We ran PBEsol+DMFT on the (110) surface of Ni4Zn [I4/m] (7.8 Å film) and found that its Sommerfeld coefficient γ is 84.60 mJ/(mol K²).

We ran PBEsol+DMFT on orthorhombic RuNi3Cu4 [Cmm2] ([010]–[100] shear strain: +2.25%) and found that its Sommerfeld coefficient γ is 43.592 mJ/(mol K²).

We ran PBEsol+DMFT on hexagonal ScNiSi [P-62m] (in the unit cell of ScNiAl) and found that its Sommerfeld coefficient γ is 2.883 mJ/(mol K²).

When epsilon-FeSi [P213] (-4.5% biaxial strain in the (110) plane) is calculated with PBEsol+DMFT, the Sommerfeld coefficient γ is 3.866 mJ/(mol K²). As measured, FeSi (cubic, P213) has a Sommerfeld coefficient of 5.1 mJ/(mol K²) (linear term below 0.1 K, from defect-induced carriers).

We ran PBEsol+DMFT on marcasite-type nickel diselenide (NiSe2) and found that its Sommerfeld coefficient γ is 5.202 mJ/(mol K²). Experiment gives NiSe2 (Pa-3) a Sommerfeld coefficient of 8.49 mJ/(mol K²) (by heat capacity).

We ran PBEsol+DMFT on hexagonal SnSiNi6Ge4 [P6/mmm] and found that its Sommerfeld coefficient γ is 15.83 mJ/(mol K²).

We ran PBEsol+DMFT on hexagonal NbIr3 [P6_3/mmc] and found that its Sommerfeld coefficient γ is 3.232 mJ/(mol K²).

We ran PBEsol+DMFT on tetragonal HfTiNbSn [P4mm] (-1.6% equibiaxial strain in (001)) and found that its Sommerfeld coefficient γ is 7.580 mJ/(mol K²).

When tetragonal Ta3Mo2 [I4/mmm] is calculated with PBEsol+DMFT, the Sommerfeld coefficient γ is 11.220 mJ/(mol K²).

When hexagonal PtNi7 [P-6m2] (-2.4% equibiaxial strain in (0001)) is calculated with PBEsol+DMFT, the Sommerfeld coefficient γ is 137.12 mJ/(mol K²).

We ran PBEsol+DMFT on the tetragonal MgZr3Co2(110) surface [P4/mmm] (4.3 Å thin film) and found that its Sommerfeld coefficient γ is 16.758 mJ/(mol K²).

When rhombohedral SrCaIr3Rh [R3m] is calculated with PBEsol+DMFT, the Sommerfeld coefficient γ is 15.480 mJ/(mol K²).

We ran PBEsol+DMFT on orthorhombic Ru4AlGe5 [Amm2] and found that its Sommerfeld coefficient γ is 35.34 mJ/(mol K²).

We ran PBEsol+DMFT on CrB-type niobium monoboride (NbB) and found that its Sommerfeld coefficient γ is 1.304 mJ/(mol K²). As measured, NbB (Cmcm) has a Sommerfeld coefficient of 1.55 mJ/(mol K²).

We ran PBEsol+DMFT on the monoclinic SrNi2In2(110) surface [C2/m] (11.4 Å thin film) and found that its Sommerfeld coefficient γ is 9.225 mJ/(mol K²).

When tetragonal TiV2 [I4/mmm] is calculated with PBEsol+DMFT, the Sommerfeld coefficient γ is 13.449 mJ/(mol K²).

When VCo2Ga [Fm-3m] is calculated with PBEsol+DMFT, the Sommerfeld coefficient γ is 36.952 mJ/(mol K²).

We ran PBEsol+DMFT on tetragonal Zr2TiAg3 [P4/mmm] (in the unit cell of Zr2TiZn3) and found that its Sommerfeld coefficient γ is 30.114 mJ/(mol K²).

When rhombohedral Ca2RuGa3 [R-3m] is calculated with PBEsol+DMFT, the Sommerfeld coefficient γ is 9.426 mJ/(mol K²).

When monoclinic NbSn3S8 [P2/m] is calculated with PBEsol+DMFT, the Sommerfeld coefficient γ is 5.42 mJ/(mol K²).

We ran PBEsol+DMFT on tetragonal W3MoCu2Co10 [P4/mmm] (pressurized to 5 GPa) and found that its Sommerfeld coefficient γ is 53.26 mJ/(mol K²).

When a film with its surfaces parallel to the (001) planes of Rh3Ni4 (~12 Å thick ({100} of the parent cubic lattice)) is calculated with PBEsol+DMFT, the Sommerfeld coefficient γ is 67.725 mJ/(mol K²).

We ran PBEsol+DMFT on CrMoNi8 [P4/m] and found that its Sommerfeld coefficient γ is 48.47 mJ/(mol K²).

We ran PBEsol+DMFT on hexagonal V4SnN2O [P-6m2] and found that its Sommerfeld coefficient γ is 28.184 mJ/(mol K²).

We ran PBEsol+DMFT on orthorhombic FeIr2Co [Pmmn] and found that its Sommerfeld coefficient γ is 34.136 mJ/(mol K²).

When hexagonal CoPt5 [P-62m] is calculated with PBEsol+DMFT, the Sommerfeld coefficient γ is 74.58 mJ/(mol K²).

We ran PBEsol+DMFT on orthorhombic Co4Cu3Ni [Immm] and found that its Sommerfeld coefficient γ is 227.44 mJ/(mol K²).

When HfTi2InB [P4/mmm] is calculated with PBEsol+DMFT, the Sommerfeld coefficient γ is 9.685 mJ/(mol K²).

When trigonal NbPtSe2Te2 [P-3m1] is calculated with PBEsol+DMFT, the Sommerfeld coefficient γ is 8.430 mJ/(mol K²).

When cubic TiSi (titanium monosilicide) [P2_13] is calculated with PBEsol+DMFT, the Sommerfeld coefficient γ is 5.538 mJ/(mol K²).

We ran PBEsol+DMFT on hexagonal Ni2Ir [P-6m2] and found that its Sommerfeld coefficient γ is 16.575 mJ/(mol K²).

We ran PBEsol+DMFT on tetragonal TaMoVCrC2 [P4mm] and found that its Sommerfeld coefficient γ is 9.102 mJ/(mol K²).